Calculated properties

| formula | space group | system | theory | result | experiment |
|---|---|---|---|---|---|
| HfRuI₆ | P3̄1m | -0.75% (0001) biaxial strain | HISS | calculated smallest direct gap 3.277 eV | - |
| LuInSe₂ | R3m | - | HSE06 hybrid DFT | calculated smallest direct gap 2.253 eV | - |
| ScPb₂TaO₆ | Amm2 | - | DFT-LDA | calculated smallest direct gap 2.829 eV | - |
| Bi2S3 | P-421c | - | HSE06 hybrid DFT | calculated smallest direct gap 1.989 eV; median optical transition energy 4.469 eV | Bi2S3 (Pnma): smallest direct gap = 1.7 eV (electrodeposited film) |
| CsSrH2F | P4/mmm | at 1.5 GPa | DFT (PBEsol) | calculated smallest direct gap 2.346 eV | - |
| Li₃YAs₂ | - | (101̄0) surface slab, ~11 Å thick, indexed on the ordered crystal's axes, outermost Li replaced by Ag | HSE06 hybrid DFT | calculated smallest direct gap 0.693 eV | - |
| Sr2SeTe | R3m | - | ωB97X | calculated smallest direct gap 7.243 eV | - |
| ScGaAlN₃ | P3m1 | - | GW (G₀W₀@PBE) | calculated smallest direct gap 3.303 eV | - |
| Na3PS3 | R3m | - | DD-r2SCANH | calculated smallest direct gap 4.537 eV | - |
| SrNa₂SiSSe₃ | Cm | - | HSE06 hybrid DFT | calculated smallest direct gap 3.314 eV; hole effective mass (harmonic mean over directions) 0.815 m_0 | - |
| CH2ClI | Pna21 | - | optB86b-vdW | calculated smallest direct gap 3.409 eV | - |
| CaPb₂Hf₃O₉ | Cmmm | - | HSE06 hybrid DFT | calculated smallest direct gap 4.295 eV | - |
| C₁₀H₈As₃O₆V | C2 | - | DSH | calculated smallest direct gap 3.759 eV | - |
| ZrSSe | P21/m | - | evGW0@r2SCAN | calculated smallest direct gap 1.749 eV | - |
| AlB₂N₂P | P3m1 | - | r2SCAN-L | calculated smallest direct gap 1.389 eV | - |
| MoO3-II | P21/m | - | rev-vdW-DF2 | calculated smallest direct gap 2.636 eV | MoO3 (orthorhombic alpha-MoO3, Pnma): smallest direct gap = 3.2 eV (nanostructure, diffuse reflectance spectroscopy) |
| C₁₂H₄Cl₄S₄ | P2₁/c | - | DD-RSH-CAM | calculated smallest direct gap 4.458 eV | - |
| NaLiSrBr4 | Cm | at 1 GPa | DD-RSH-CAM | calculated smallest direct gap 7.314 eV | - |
| C-type lutetium pyrosilicate | - | - | DFT (PBEsol) | calculated smallest direct gap 4.611 eV | optical gap = 7.15 eV (10 K, exciton peak in synchrotron VUV luminescence excitation) |
| Mg2CuInS4 | I-42m | (100) surface, 8.4 Å film | DFT (PBEsol) | calculated smallest direct gap 1.275 eV | - |
| C₆Al₂Cl₁₀N₂S₄ | P1̄ | pressurized to 2 GPa | HSE06+D3(BJ) | calculated smallest direct gap 1.526 eV | - |
| Ba₂SiO₂S₂ | P2₁/m | - | DFT (PBEsol) | calculated smallest direct gap 3.057 eV | - |
| C₁₂H₁₀Cl₂ZnN₂O₄ | P1̄ | - | DD-RSH-CAM | calculated smallest direct gap 6.168 eV | - |
| Rb3K2I5 | Immm | - | r2SCAN meta-GGA | calculated smallest direct gap 3.803 eV | - |
| Cu2InGaS4 | I-4 | +5.4% shear strain between [001] and [110] | HSE06 hybrid DFT | calculated smallest direct gap 1.622 eV; strain energy per atom 8.171 meV atom⁻¹; shearing stress (τ) 2.389 GPa | - |
| ordered Bi₂S₂.₅Se₀.₅(010) surface | C2/m | t_film = 6.1 Å | HSE12s | calculated smallest direct gap 1.187 eV | - |
| KAlSnPbO₆ | R3 | - | DFT-LDA | calculated smallest direct gap 0.610 eV | - |
| B₅P₂As₂Sb | Imm2 | - | AM05 | calculated smallest direct gap 0.606 eV | - |
| ordered Sc₀.₅Ga₀.₅N | Pmc2₁ | at the lattice parameters of ScAlN₂ | DSH | calculated smallest direct gap 2.942 eV | - |
| GaAl₂P₂As | P3m1 | - | DFT-LDA | calculated smallest direct gap 1.420 eV | - |
| Pb₅SSe₃Te | R3m | - | DFT (PBEsol) | calculated smallest direct gap 0.279 eV | - |
| CuC2N3 | Cmcm | - | DD-RSH-CAM | calculated smallest direct gap 4.905 eV; median optical transition energy 8.497 eV | - |